omega-phase titanium, ε_[1-100] = -1%, uniaxial by EAM (force field) -> cell volume per atom 18.0 Å³ per atom; vs expt.: unstrained Ti (P63/mmc): volume = 17.66 Å³/atom (diffraction)
AlBP2 (P-4m2), at 10 GPa by PBE+D3(BJ) -> cell volume per atom 14.4 Å³ per atom
manganese(II) oxide (Fm-3m, no. 225) by r²SCAN+U -> cell volume per atom 11.0 Å³ per atom; vs expt.: MnO (P63mc): volume = 13.26 Å³/atom (diffraction)
spinel lithium zinc niobate by DFT-r2SCAN -> cell volume per atom 11.0 Å³ per atom; vs expt.: volume = 11.09 Å³/atom (diffraction)
rock-salt ScAs (Fm-3m) by DFT-PBE -> cell volume per atom 20.7 Å³ per atom; vs expt.: volume = 20.39 Å³/atom (diffraction)
TaVO5 (Pm), at 6 GPa by DFT-PBE -> cell volume per atom 12.0 Å³ per atom; vs expt.: TaVO5 (Pnma) at ambient pressure: volume = 16.19 Å³/atom (diffraction)
NpSeS (Cmcm, no. 63) by DFT-r2SCAN -> cell volume per atom 24.1 Å³ per atom
Li2SiF6 (Immm) by r²SCAN+rVV10 -> cell volume per atom 12.8 Å³ per atom
TaVN (P4/nmm, no. 129) by DFT-r2SCAN -> cell volume per atom 11.5 Å³ per atom
zincblende beryllium selenide (F-43m, no. 216) by DFT-PBEsol -> cell volume per atom 16.9 Å³ per atom
Ca3Ni7B2 (R-3m, no. 166) by DFT-r2SCAN -> cell volume per atom 13.2 Å³ per atom; vs expt.: volume = 13.71 Å³/atom (diffraction)
hexagonal magnesium diboride by DFT (LDA) -> cell volume per atom 9.2 Å³ per atom; vs expt.: volume = 9.68 Å³/atom (diffraction)
aluminum antimonide (F-43m, no. 216) by DFT-PBE -> cell volume per atom 30.1 Å³ per atom; vs expt.: volume = 28.86 Å³/atom (diffraction)
antifluorite magnesium stannide (Fm-3m, no. 225) by DFT-PBEsol -> cell volume per atom 25.5 Å³ per atom; vs expt.: volume = 25.80 Å³/atom (diffraction)
Zr2N2Se (P6_3/mmc, no. 194) by r²SCAN+rVV10 -> cell volume per atom 15.2 Å³ per atom
LuOBr (Pmmn) by r²SCAN+D4 -> cell volume per atom 22.8 Å³ per atom; vs expt.: LuOBr (P4/nmm): volume = 19.73 Å³/atom (293 K, diffraction)
Mg2HgTe3 (Imm2, no. 44) by r²SCAN+rVV10 -> cell volume per atom 33.8 Å³ per atom
wurtzite zinc oxide, +2.25% equibiaxial strain in (0001) by DFT-r2SCAN -> cell volume per atom 12.0 Å³ per atom; vs expt.: unstrained ZnO (P63mc): volume = 11.80 Å³/atom (diffraction)
orthorhombic YTiO3 by DFT-r2SCAN -> cell volume per atom 11.5 Å³ per atom; vs expt.: volume = 11.55 Å³/atom (293 K, diffraction)
gamma titanium aluminide, -3% equibiaxial strain in (001) by optB88-vdW -> cell volume per atom 15.6 Å³ per atom
Mg2Cd2TeS3 (Pmc2_1, no. 26) by r²SCAN+rVV10 -> cell volume per atom 25.9 Å³ per atom
Zr3Mo3Si2P (P-62m, no. 189) by DFT-PBE -> cell volume per atom 16.6 Å³ per atom
Sn3S2Se (P-3m1, no. 164) by DFT-PBEsol -> cell volume per atom 24.5 Å³ per atom
AgGaSnS4 (I-4, no. 82) by DFT-r2SCAN -> cell volume per atom 24.0 Å³ per atom